Formula, Space group, Theory, Estimated energy of Ce³⁺'s 5d-4f emission [eV]
CaLaMgPN4, I-4, "an estimate of Ce³⁺'s light (PBEsol ΔSCF and a learned potential's force constants, scaled to measurement)", 2.16